Computed values

1. cristobalite-type PON (space group #24): r2SCAN meta-GGA highest phonon frequency 1466 cm-1, highest longitudinal phonon frequency at gamma 1466 cm-1, mean phonon frequency 620 cm-1, Debye temperature of the mean phonon frequency 1189 K, widest phonon gap 127 cm-1, zero point energy 115.3 meV/atom
2. RbAcSiS4 (space group P21/m): r²SCAN+rVV10 electrons per atom (filled shells, Rb 4p) 6.0, band centre from the valence band top (filled shells, Rb 4p) -9.84 eV, electrons per atom (filled shells, Ac 6d) 1.7, electrons per atom (filled shells, Ac 5f) 0.5, band centre from the valence band top (filled shells, Ac 5f) -2.93 eV, electrons per atom (filled shells, Si 3p) 2.2
3. MnAu2 (space group Immm): AM05 magnetic moment 1.34 μB/atom [lab value: MnAu2 (I4/mmm): saturation moment per atom 1.16 μB (in a saturating field, field-induced ferromagnetic state, above 20 kOe)]
4. BaMg2F8 (space group #12): r2SCAN meta-GGA gap slope with pressure 13.6 meV/GPa, calculated gap slope with log volume -1.04 eV, calculated least direct gap slope with log volume -1.13 eV, hydrostatic bulk modulus 76.2 GPa
5. La2Cu3Ga (space group Imm2): r2SCAN meta-GGA electrons per atom (filled shells, Ga 4s) 1.3, band centre from the Fermi level (filled shells, Ga 4s) -6.32 eV, electrons per atom (filled shells, Ga 4p) 2.4, band centre from the Fermi level (filled shells, Ga 4p) -1.91 eV
6. Ti3TaIn2 (space group #123), (110) facet, 9.3-Å-thick slab: HSE06 hybrid DFT work function 4.60 eV
7. Mg3BN3 (space group #123), +1.2% [001] uniaxial strain: PET-OMat-S (machine-learned potential) volume 11.0 Å³/atom [lab value: unstrained Mg3BN3 (P63/mmc): volume 12.46 Å³/atom (diffraction)]
8. Sr2In2O5 (space group #12), (100) facet, 14.4-Å-thick slab: r²SCAN+rVV10 surface ionization energy 4.17 eV
9. cubic V3Ge(111)/tetragonal Pa(110): r²SCAN+rVV10 work of separation 3.67 J/m², shortest distance across 2.69 Å, contact potential 0.21 eV
10. Y2Ir2Cu (space group #71): r2SCAN meta-GGA wavelength (dip in reflectance) 570 nm, reflectance (dip in reflectance) 45 %
11. LaMg2Pd2 (space group I4/mmm): r2SCAN meta-GGA permittivity at 633 nm (ε1) -9.5, permittivity at 633 nm (ε2) 10
12. Cu2Ag7 (space group #162): HSE06 hybrid DFT volume 16.6 Å³/atom
13. Mg5Ni3O8 (space group #166): r²SCAN+U formation energy -2.37 eV/atom
14. Tl2BaTe2 (space group #166): r²SCAN+rVV10 volume 38.2 Å³/atom
15. Sm2NiGa9Ge2 (space group #129): r2SCAN meta-GGA nearest neighbours (Ni–Ga) 2.46 Å, nearest neighbours (Ga–Ge) 2.47 Å, nearest neighbours (Ga–Ga) 2.50 Å, nearest neighbours (Sm–Ge) 2.98 Å
16. NaTl2InF6 (space group Fm-3m): r2SCAN meta-GGA distance to the next valence band 0.00 eV
17. VFePdPt (space group #119): r2SCAN meta-GGA absorption of a small sphere in water (400 to 700 nm) 10 μm²/μm³, absorption of a small sphere in water (700 to 1350 nm) 3.2 μm²/μm³
18. CuNiP2O7 (space group C2): r²SCAN+U hole mass (along a) 5.4 m_e, hole mass (along b) 5.8 m_e
19. Y2Sb (space group #139): r²SCAN+rVV10 colour CIELAB (L*) 65, colour CIELAB (a*) 2, colour CIELAB (b*) -6, colour CIELAB (C*) 7
20. ZrCo6Si4 (space group #187): r2SCAN meta-GGA shear modulus 118 GPa, Young's modulus 297 GPa, Poisson ratio 0.26, density 7.17 g/cm³, hydrostatic bulk modulus 210 GPa, universal anisotropy index 0.06
21. CoSbTe (space group #10): r2SCAN meta-GGA net spin moment (with spin-orbit coupling) 0.18 μB per formula unit
22. AgInO(SO4) (space group C2/c): HSE06 hybrid DFT calculated band gap 3.42 eV
23. Sr6ZrO8 (space group #225), interstitial Zr (Zr_i): r²SCAN with HSE06 band edges transition level above valence band (0/-1) 5.05 eV, transition level below conduction band (0/-1) 0.25 eV, transition level above valence band (-1/-2) 5.08 eV, transition level below conduction band (-1/-2) 0.22 eV
24. low quartz (SiO2), K–S complex (K_i–S_O): HSE06 hybrid DFT (remark: the host may rearrange around S_O–K_i(-1)) net spin moment (charge -1) 0 μB